Simulation summary

Ba₃Zn₂Bi₄ [#12]
functional: r2SCAN+rVV10
6p orbital population per Bi atom (occupied states): 4.5
occupied Bi 6p band centre relative to E_F: -1.91 eV

Mg2PdZnGa [P21/m]
functional: DFT-r2SCAN
4p orbital population per Ga atom (occupied states): 2.8
occupied Ga 4p band centre relative to E_F: -3.29 eV

MgCr₅S₈ [#119]
functional: DFT-r2SCAN
hole effective density of states (Nv) at 300 K: 1.7e+20 cm⁻³
VB1–VB2 splitting in the spin channel of the VBM: 0.00 eV
energy offset to the valence-band maximum of the other spin channel: 1.15 eV

GeSe₂ [#122], (110)-plane biaxial strain: -1%
functional: DFT-HSE06
calculated band gap E_g: 2.63 eV
observed: unstrained GeSe2 (amorphous): optical gap 2.2 eV (optical absorption)

BaPdSiGe₂ [#107]
functional: DFT-PBEsol
average DOS within approximately ±0.2 eV of the Fermi level: 0.379 states/eV per atom
isotropic shear modulus μ (Hill approximation): 44.59 GPa
E_VRH: 113.7 GPa
elastic modulus C11: 135.8 GPa
elastic modulus C12: 55.09 GPa
elastic modulus C13: 60.72 GPa

Hf₄CN₃ [#47]
functional: DFT (LDA)
ΔE_f: -1.90 eV per atom

KAg₃S₂ [#227]
functional: DFT-r2SCAN
remark: has imaginary modes
total (electronic + ionic) dielectric constant: 9.1

YTh₃C₂As₂ [#166]
functional: r2SCAN with the coupling to phonons
linear specific heat coefficient at the r2SCAN level: 5.44 mJ/(mol K²)

amorphous Cu74Y26
functional: DFT-r2SCAN
remark: a learned potential made the glass; this method failed its lab check
thermal conductivity κ at 600 K: 12.9 W/(m K)

Y₅BiTe₄ [#139]
functional: r2SCAN+rVV10
occupied Te 5s band centre relative to E_F: -12.99 eV
5p orbital population per Te atom (occupied states): 4.5
occupied Te 5p band centre relative to E_F: -4.69 eV

YMn₃(BO₃)₄ [#146]
functional: r2SCAN+SOC
spin magnetisation: 0.71 T

AuSc₃O₆ [#2]
functional: DFT-r2SCAN
hydrostatic pressure coefficient of the energy gap: 20.7 meV/GPa
calculated ∂E_g/∂(ln V): -3.61 eV
calculated hydrostatic deformation potential of the lowest direct gap (dE/d ln V): -4.54 eV
bulk modulus B: 174 GPa

Hf₃Co₂ [#71]
functional: DFT-r2SCAN
interband imaginary permittivity ε″ at 0.5 eV: 56
interband imaginary permittivity ε″ at 0.75 eV: 49
interband imaginary permittivity ε″ at 1 eV: 47
interband imaginary permittivity ε″ at 1.25 eV: 35
interband imaginary permittivity ε″ at 1.5 eV: 29
interband imaginary permittivity ε″ at 2 eV: 27

Sc₄VRu₅ [#123]
functional: DFT-r2SCAN
G: 73.3 GPa
elastic modulus (E): 192 GPa
Poisson's ratio ν: 0.31
theoretical density: 7.81 g/cm^3
bulk modulus B: 171 GPa
A_U: 0.43

cubic SrTiO₃(110) on a cubic GaP(110) substrate
functional: r2SCAN+rVV10 with HSE06 band edges
barrier height for holes going from the film to the substrate: -3.07 eV
barrier height for electrons going from the substrate to the film: -1.94 eV

CaRh₆In₅ [#65]
functional: DFT-r2SCAN
interband imaginary permittivity ε″ at 3 eV: 10
interband imaginary permittivity ε″ at 5 eV: 8.2

SrSn₂ [#164]
functional: DFT-PBEsol
resistivity–mean free path product in the basal plane: 71.66 10⁻¹⁶ Ω m²
Poisson's ratio ν_H in the Hill approximation: 0.286
speed of sound (longitudinal, polycrystalline): 3.343 km s⁻¹
aggregate shear-wave velocity V_S: 1.830 km s⁻¹
Debye temperature from elastic constants: 191.5 K

Sc2Pt2Au [P4/mbm]
functional: DFT-r2SCAN
N(E_F) including spin-orbit coupling: 0.65 per eV per atom

F-43m GaAs(111)B on I4/mmm Ba2ZnN2(101), fit 4
functional: r2SCAN+rVV10
ideal work of separation (W_sep): 1.62 J/m²
shortest nearest-neighbour distance across the interface: 1.86 Å
interface dipole potential step ΔV: 3.79 eV

CuAlTe₂ [#6]
functional: DFT-r2SCAN
NLO coefficient d_powder: 19.5 pm/V
d_max for E(2ω) ∥ E(ω): 35.8 pm/V
Miller's rule coefficient Δ: 0.066 pm/V

Rb3Pb2NpSe6 [C2/m]
functional: r2SCAN+rVV10
Pb 6s PDOS at E_F (states/eV/Pb atom): 0.25
Pb 6p PDOS at E_F (states/eV/Pb atom): 0.020
Np 6d PDOS at E_F (states/eV/Np atom): 0.091
Np 5f PDOS at E_F (states/eV/Np atom): 0.61
Se 4p PDOS at E_F (states/eV/Se atom): 0.39

Y₂Au₄Zn₃In [#115]
functional: DFT-r2SCAN
4d orbital population per Y atom (occupied states): 2.2
occupied Y 4d band centre relative to E_F: -2.41 eV
5d orbital population per Au atom (occupied states): 9.7
occupied Au 5d band centre relative to E_F: -5.04 eV
3d orbital population per Zn atom (occupied states): 10
occupied Zn 3d band centre relative to E_F: -7.58 eV

HgMnSe2 [P3m1]
functional: DFT-HSE06
calculated E_g (direct): 0.38 eV

triclinic RuP₄
functional: DFT-r2SCAN
pressure derivative of the highest mode frequency: 4.0 cm-1/GPa
−∂ln ν/∂ln V for the topmost phonon mode: 1.19
min. Grüneisen γ (modes ≥ 50 cm-1): 0.4
K: 157 GPa

ilmenite-type MgSnO₃, vacancy on the oxygen sublattice (VO)
functional: r2SCAN with HSE06 band edges
remark: further charges may be stable
number of unpaired electrons (q = +2): 0.00
number of unpaired electrons (q = +1): 1
number of unpaired electrons (q = 0): 0.00

type-a KCuF₃, 300 K
functional: DFT-r2SCAN
lattice thermal conductivity κ_L in the a direction: 1.7 W/(m K)
lattice thermal conductivity along the b axis: 1.7 W/(m K)
κ_ph ∥ c: 2.6 W/(m K)

SrIrIn5 [P4/mmm], (001) surface, ending in SrIn over 2 In and, on the other side, ending in 2 In over Ir
functional: DFT-r2SCAN
mean specific surface energy: 0.68 J/m²
tensile surface stress averaged over both faces and all in-plane directions: 1.3 N/m

CeRhAs [#62]
functional: DFT-r2SCAN
bulk modulus B_0: 105 GPa
observed: bulk modulus 70 GPa (250 K, synchrotron powder XRD in a diamond anvil cell to 2.5 GPa)

Pd2AuAl3 [P4/mmm], on the lattice of Pd2NiAl3
functional: DFT-PBEsol
electron-phonon resistivity at 300 K: 6.4 μΩ·cm

P63/mmc MgMoN2(0001) on I-42d CuInSe2(103), fit 2
functional: r2SCAN+rVV10
ideal work of separation (W_sep): 1.85 J/m²
shortest nearest-neighbour distance across the interface: 2.16 Å
interface dipole potential step ΔV: -2.12 eV

CaFeP [#129]
functional: r2SCAN+rVV10
interband imaginary permittivity ε″ at 3 eV: 7.9
interband imaginary permittivity ε″ at 5 eV: 8.7

CuMnIn2Te4 [I-42m]
functional: r2SCAN+rVV10
√⟨u²⟩ per Cartesian component for Cu at 298 K: 0.163 Å
√⟨u²⟩ per Cartesian component for Mn at 298 K: 0.158 Å
√⟨u²⟩ per Cartesian component for In at 298 K: 0.166 Å
√⟨u²⟩ per Cartesian component for Te at 298 K: 0.157 Å